First-principles data

## SmPdAs (P63mc)
r²SCAN results
worst-axis ρ<sub>0λ</sub>: 125 ×10⁻¹⁶ Ω m²

## NpRu2 (Fd-3m)
r²SCAN results
volume: 18 Å^3/atom
experiment: volume = 17.20 Å³/atom (diffraction)

## MgSb2Te4 (R-3m)
r2SCAN+rVV10 results
distance between the nearest magnesium and tellurium atoms: 2.97 Å
distance between the nearest antimony and tellurium atoms: 2.98 Å

## As<sub>3</sub>Ba<sub>3</sub>In (Pnma, No. 62)
r2SCAN+rVV10 results
average Ba Bader charge: 1.31 e
average In Bader charge: 0.56 e
average As Bader charge: -1.49 e

## Hf2PbC (P63/mmc), +0.75% biaxial strain in the (0001) plane
PBEsol results
minimum optical phonon frequency ω<sub>min</sub> at the Γ point (imaginary modes negative): 45.41 cm^-1

## InMg<sub>8</sub>Rh<sub>2</sub> (C2/m, No. 12)
r²SCAN results
worst-axis ρ<sub>0λ</sub>: 21.8 ×10⁻¹⁶ Ω m²

## InAlPAs (P-4m2), Cd substituting for Al, 25% Cd
optB86b-vdW results
theoretical largest gap near E<sub>F</sub>: 0.648 eV
theoretical highest occupied to lowest unoccupied eigenvalue gap: 0.000 eV

## GeTa (P2<sub>1</sub>3, No. 198)
r²SCAN results
compression modulus: 188 GPa

## O<sub>5</sub>Ra<sub>4</sub>Rb (C2/m, No. 12)
r²SCAN results
volume: 23 Å^3/atom

## AsGaSeSi (P3m1, No. 156)
GW (G0W0 from HSE06) results
theoretical electronic band gap: 1.7 eV

## Co<sub>3</sub>CuMo<sub>2</sub> (P-6m2, No. 187)
r²SCAN results
theoretical density: 9.432 g/cm^3
mean nearest-neighbour (NN) spacing: 2.572 Å
lattice parameter a: 2.647 Å
lattice parameter c: 12.54 Å
mean bond length between the Cu site and its 12 nearest neighbours: 2.590 Å

## CaRh2 (P63/mmc)
r²SCAN results
volume: 18 Å^3/atom

## Ga<sub>2</sub>Ru (Fddd, No. 70)
r2SCAN+SOC results
remark: The undoped crystal's own electrons and holes change the coefficient by 10 μV/K or more up to 10¹⁹ per cm³ at 600 K and up to 10¹⁹ at 900 K, and the second set's often at heavier doping and lower temperature too. Those values hang on the gap, and on giving electrons and holes the same relaxation time. HSE06 gives these bands a gap of 0.59 eV
undoped Seebeck coefficient at 300 K in the density-of-states scattering model: 422 μV K⁻¹
undoped Seebeck coefficient at 600 K in the density-of-states scattering model: 212 μV K⁻¹
undoped Seebeck coefficient at 900 K in the density-of-states scattering model: 151 μV K⁻¹

## BiF<sub>5</sub>Zn (P2<sub>1</sub>/c, No. 14)
r2SCAN shifted to the HSE06 gap+SOC results
absorption threshold for vertical transitions at α = 1 μm⁻¹: 5.84 eV
theoretical E<sub>onset</sub> − E<sub>g</sub>: 0.33 eV
absorption threshold for vertical transitions at α = 10 μm⁻¹: 6.00 eV
α<sub>direct</sub> at λ = 589 nm: 0.00 per μm
photovoltaic efficiency limit of a 0.5 μm film from direct optical transitions: 0.0 %

## Bi2Sb4Se4Te5 (P1), neutral Se-on-Sb antisite (site 2 of 4), 30-atom cell
HSE06+D3(BJ) results
remark: doubtful
total magnetization of the cell: 0.250 μ_B
largest local spin magnetic moment μ<sub>spin</sub>: 0.043 μ_B

## Bi<sub>2</sub>S<sub>2.25</sub>Se<sub>0.75</sub> (Pnma, No. 62), random mixed crystal
HSE06 results
theoretical E<sub>g</sub> (with SOC): 1.40 eV
theoretical direct band gap: 1.95 eV
theoretical bowing constant of the band gap: 0.19 eV

## Cd<sub>4</sub>F<sub>10</sub>Hg (R-3m, No. 166)
r²SCAN results
average Hg Bader charge: 1.38 e
average Cd Bader charge: 1.54 e
average F Bader charge: -0.75 e

## Sc2NiGe2 (C2/m)
HSE06 results
magnitude of the largest Sc magnetic moment within atomic spheres: 0.21 μ_B
magnitude of the largest Ni magnetic moment within atomic spheres: 0.11 μ_B

## α-AuF<sub>6</sub>O<sub>2</sub>
B3LYP results
largest local spin magnetic moment μ<sub>spin</sub>: 0.328 μ_B

## GeSi<sub>7</sub>Ti<sub>4</sub> (P-1, No. 2), calculated at 300 K
r²SCAN results
remark: metallic, and in good metals electrons carry most of the heat; the lattice part leaves out scattering by electrons, so may be too high
electronic thermal conductivity at 300 K from the Wiedemann–Franz law (PBEsol): 39 W/(m·K)
lattice thermal conductivity κ<sub>L</sub> in the a direction: 18 W/(m·K)
b-axis lattice thermal conductivity: 12 W/(m·K)
κ<sub>lat</sub> (c axis): 18 W/(m·K)

## Lu2Ge2O7 (P41212)
r²SCAN results
average Lu Bader charge: 2.26 e
average Ge Bader charge: 2.48 e
average O Bader charge: -1.36 e

## Al<sub>2</sub>Fe<sub>3</sub> (Fdd2, No. 43), -2.4% biaxial strain in (010), no Poisson relaxation
PBEsol+DMFT results
maximum PM-phase persistent d-shell moment: 1.058 μ_B
maximum equal-time d-shell moment: 1.987 μ_B
mass enhancement factor: 2.413

## a-Se-Ga-As (30 at.% Ga and 21 at.% As, balance Se)
r2SCAN+rVV10 results
remark: a learned potential made the glass
average As Born effective charge Z*: 0.43 e
average Ga Born effective charge Z*: 2.53 e
average Se Born effective charge Z*: -1.73 e

## PuPt (Cmcm)
r²SCAN results
Drude plasma energy ħΩ_p: 3.42 eV
Fermi velocity v<sub>F</sub> (rms): 3.45 ×10⁵ m/s
ρ<sub>0</sub> × λ: 17.1 ×10⁻¹⁶ Ω m²
min. plasma freq.: 2.52 eV
ω<sub>p</sub>,max: 4.09 eV
electrical resistivity times electron mean free path (ρ·λ) for transport along the best axis: 13.4 ×10⁻¹⁶ Ω m²

## Cu6InO8Cl (Fm-3m)
r²SCAN results
3d orbital population per Cu atom (occupied states): 9.2
centre of gravity of the occupied Cu 3d states with respect to the Fermi energy: -3.02 eV
5s orbital population per In atom (occupied states): 0.6
centre of gravity of the occupied In 5s states with respect to the Fermi energy: -5.65 eV
5p orbital population per In atom (occupied states): 0.7
centre of gravity of the occupied In 5p states with respect to the Fermi energy: -4.63 eV

## alpha-NaFeO2-type BiKSe<sub>2</sub>, calculated at 300 K
r2SCAN+rVV10 results
κ<sub>L</sub>: 1.8 W/(m·K)
isotopically pure lattice thermal conductivity: 1.9 W/(m·K)
phonon thermal conductivity for a grain size of 100 nm: 1.6 W/(m·K)
thermal diffusivity α (lattice only): 1.4 mm²/s
C<sub>V</sub> per unit volume: 1.35 MJ/(m³ K)
anharmonic phonon linewidth as a percentage of phonon frequency (weighted by heat capacity): 4.5

## YRuO3 (Pnma)
r²SCAN results
modulus of rigidity: 78.1 GPa
elastic modulus (E): 208 GPa
Poisson ratio: 0.33
theoretical density: 6.91 g/cm^3
bulk modulus: 198 GPa
A^U: 0.56

## antiperovskite CuNNi<sub>3</sub>
LAK results
volume: 11 Å^3/atom

## wurtzite AlN, (Li<sub>Al</sub>–Si<sub>Al</sub>) defect complex
r²SCAN results
pair binding energy (energy released on pairing) for (Li<sub>Al</sub>-Si<sub>Al</sub>)<sup>+</sup> formed from Li<sub>Al</sub><sup>0</sup> + Si<sub>Al</sub><sup>+</sup>: 0.37 eV
pair binding energy (energy released on pairing) for (Li<sub>Al</sub>-Si<sub>Al</sub>)<sup>0</sup> formed from Li<sub>Al</sub><sup>-</sup> + Si<sub>Al</sub><sup>+</sup>: 0.80 eV
pair binding energy (energy released on pairing) for (Li<sub>Al</sub>-Si<sub>Al</sub>)<sup>-</sup> formed from Li<sub>Al</sub><sup>2-</sup> + Si<sub>Al</sub><sup>+</sup>: 1.25 eV

## Cu<sub>4</sub>HfRh (F-43m, No. 216)
r²SCAN results
theoretical E<sub>g</sub> (with SOC): 0.00 eV

## Rb2AgAlAs2 (Ibam)
r²SCAN results
non-SOC r2SCAN band gap: 1.14 eV

## Cd<sub>4</sub>STe<sub>3</sub> (Pmm2, No. 25)
HSE06+SOC results
undoped Seebeck coefficient at 600 K in the density-of-states scattering model: -962 μV K⁻¹
undoped Seebeck coefficient at 900 K in the density-of-states scattering model: -649 μV K⁻¹